DFT results

Experimentally, Cd0.5Zn0.5S0.5Se0.5 (wurtzite, P63mc) has a band gap of 2.43 eV (film, 300 K, optical transmission). Calculations on ZnCdSSe in Cm (-1% biaxial strain in the (001) plane) with BLYP+D3(BJ) yield a calculated band gap of 1.2 eV. With DFT (r2SCAN), we obtain for the (10-11) surface of Y$_5$Sn$_3$ in P6$_3$/mcm, #193 (Y termination above Sn) an out-of-plane displacement of outer yttrium atoms (positive away from the slab centre) of -0.37 angstrom.